Crystal, Space group, Case, Theory, Remark, Result, experiment
monoclinic Ga₂S₃, "Cc, monoclinic", "interstitial hydrogen atom (Hᵢ), in the growth that favours it most", r²SCAN with HSE06 band edges, -, "formation energy (charge +1, Fermi level at VBM) -0.38 eV; formation energy (charge -1, Fermi level at VBM) 3.69 eV", -
KNaPuBr6, P-31c, -, r²SCAN+U, -, energy above hull (E_hull) 10 meV atom⁻¹; volumetric mass density 3.91 g/cm3, -
Cs2LaPu3O12, C2/m, -, r²SCAN shifted to the HSE06 gap, -, "calculated blueshift of the absorption onset from the bandgap 0.24 eV; E_onset (direct absorption, α = 10/μm) 3.13 eV; direct absorption coefficient at 589 nm 0.00 per μm; ideal PCE at 0.5 μm absorber thickness (direct transitions only) 7.7 %", -
LiAg4, Immm, -, SevenNet-l3i5 (machine-learned potential), without LO-TO splitting, highest phonon wavenumber at q = 0 (without LO–TO splitting) 302 1/cm, -
ordered Hf₀.₅Zr₀.₅O₂, "Cmmm, orthorhombic", substitutional silicon impurity at the zirconium site (Si_Zr), r²SCAN with HSE06 band edges, further charges may be stable, unpaired-electron count n_unp at a net charge of +2 0.00; unpaired-electron count n_unp at a net charge of +1 1; unpaired-electron count n_unp at a net charge of 0 0.00, -
rhombohedral BaBiO₃, -, +1.5% biaxial strain in the (11-20) plane, r²SCAN, -, c 15.19 Å; volumetric mass density 7.814 g/cm3; average nearest-neighbour interatomic distance 2.269 Å, "unstrained BaBiO3 (R-3): a = 6.173, c = 15.015 Å (diffraction); unstrained BaBiO3 (orthorhombic): density = 7.88 g/cm³"
Ag₃TaSe₃S, "R3m, rhombohedral", -, r²SCAN+rVV10, -, conduction-band effective mass 0.88 m₀, -
CsBr₂ (1 1 0) surface, "I4/mmm, tetragonal", 3.4 Å film, HSE06, -, surface ionisation energy 6.18 eV, -
BaGa, "R3̄m, rhombohedral", -, r²SCAN, -, bulk elastic modulus 19 GPa, -
wurtzite BeS, "P6₃mc, hexagonal", -, r²SCAN, -, min. optical phonon freq. at Γ (imag. as negative) 166.8 1/cm; mean phonon thermal conductivity κph at a temperature of 300 K 118.7 W/m-K; lattice thermal conductivity κ⊥ (normal to c) at room temperature 120.5 W/m-K; c-axis κ_lat at room temperature 115.1 W/m-K; isotropic average of the lattice thermal conductivity tensor at room temperature in the absence of isotopic disorder 127.3 W/m-K, -
TmOI, "P4/nmm, tetragonal", -, r²SCAN+rVV10, -, bulk elastic modulus 40 GPa, -
K2TlTaSe4, I-42m, -, TM, -, conduction-band effective mass 1.02 m₀, -
CaMg₂Zn₃, "P4/mmm, tetragonal", -, MACE-MPA-0 (machine-learned potential), -, mean atomic volume 20.1 Å3/atom, -
magnesium silicon oxynitride glass (Mg₀.₅₉Si₀.₄₁O₁.₂₀₉N₀.₁₃₄), -, -, r²SCAN, a learned potential made the glass, energy of formation per atom -2.730 eV atom⁻¹, -
Cu₂NiIrO₆, "R3, rhombohedral", -, r²SCAN+U, -, μ_0M_s 0.12 T; electron spin polarisation at εF 100 %, -
white P, P-1, at 1.5 GPa, PET-MAD-S 1.6+D3(BJ) (machine-learned potential), -, min. optical phonon freq. at Γ (imag. as negative) 23.18 1/cm, -